First-principles data

With r2SCAN, we obtain for Ag5MgS4 in Immm a volume-normalized absorption cross section of a small nanosphere in water (400–700 nm) of 5.6 μm²/μm³ and a volume-normalized absorption cross section of a small nanosphere in water (700–1350 nm) of 11 μm²/μm³. Calculations on CsCl-type neptunium monoselenide with PBEsol+D3(BJ) (remark: without LO-TO splitting) yield a maximum zone-center phonon frequency (no LO-TO splitting) of 163 cm^-1. Calculations on CaSc2Ni2 in P4/mbm with r2SCAN yield a volume-normalized absorption cross section of a small nanosphere in water (400–700 nm) of 19 μm²/μm³ and a volume-normalized absorption cross section of a small nanosphere in water (700–1350 nm) of 7.6 μm²/μm³. With r2SCAN+U, we obtain for Sr6CoRu2O12 in C2/m a 1D u_rms(Sr) at 298 K of 0.082 Å, a 1D u_rms(Co) at 298 K of 0.065 Å, a 1D u_rms(Ru) at 298 K of 0.056 Å and a 1D u_rms(O) at 298 K of 0.094 Å. Calculations on ScAu4Sn in P6/mmm (in the unit cell of YAu4Sn) with HSEsol (remark: doubtful: the k-mesh, or the interpolation on it, may be too coarse) yield a DOS near E_F (about ±0.2 eV) of 0.350 states/eV per atom. With HSE06, we obtain for MgMn2(BO3)2 in R-3 a theoretical band gap of 4.90 eV. With r2SCAN+rVV10 shifted to the HSE06 gap, we obtain for C6H10N2Na2O10S2Zn in P21/c a refractive index at 589 nm for light polarized along b of 1.56, a refractive index for 589 nm light polarised at an angle of 46° to the a-axis of 1.59 and a n (λ = 589 nm, E at 38° to c) of 1.65. With r2SCAN+rVV10, we obtain for Ag2ZnSnTe3S in Cm (at 300 kelvin) a median MFP of heat-carrying phonons of 18 nm, a median v_g (heat carriers) of 1.4 km/s and a median lifetime of heat-carrying phonons of 14 ps. With r2SCAN, we obtain for substitutional Ge paired with substitutional Sn (Ge_C–Sn_C) in cubic diamond (carbon) (remark: Ge_C–Sn_C(0) may not be converged) an E_b (Ge_C^{×} + Sn_C^{×} -> (Ge_C-Sn_C)^{×}, energy released on pairing) of -3.55 eV. Calculations on CaTi2V2N5 in C2/m with PBEsol yield a magnetization M of 0.00 Bohr magnetons per atom. Calculations on MgHgS2 in R3m with r2SCAN + SOC (remark: The undoped crystal's own electrons and holes change the coefficient by 10 μV/K or more up to 10¹⁸ per cm³ at 900 K, and the second set's often at heavier doping and lower temperature too. Those values hang on the gap, and on giving electrons and holes the same relaxation time. r2SCAN usually makes a gap too narrow. HSE06 gives these bands a gap of 1.68 eV) yield an intrinsic Seebeck coefficient at 600 K of -656 uV/K and an intrinsic Seebeck coefficient at 900 K of -428 uV/K. With LDA, we obtain for Al3As2P in P3m1 a hole effective mass (harmonic mean over directions) of 0.278 m_0. Calculations on amorphous boron phosphorus aluminum lithium oxide (B0.52P0.22Al0.18Li0.08O1.64) with r2SCAN with HSE06's shift (remark: a learned potential made the glass) yield a theoretical band gap energy by the Tauc method of 7.605 eV and a refractive index n at λ = 633 nm of 1.498. Calculations on SnSb2Te4 in R3m with r2SCAN+rVV10 yield a K_0 of 32 GPa. Experimentally, SnSb2Te4 (R-3m) has a bulk modulus of 31.6 GPa (300 K, high-pressure powder XRD). With PBEsol, we obtain for PdCu in R-3m (in the unit cell of PdAg) an electron-phonon resistivity at 300 K of 5.3 μΩ·cm. As measured, unstrained PdCu (Pm-3m) has a resistivity of 5.48 μΩ cm (polycrystal, 295 K, resistometry). Calculations on Hg3Cd3Sb2Br6 in P-3m1 with r2SCAN+rVV10 yield a convex hull distance ΔE_hull of 47 meV/atom, an E_coh of 2.10 eV per atom, a mass per unit volume of 6.20 g/cm3 and a formation energy with SOC of -0.626 eV per atom.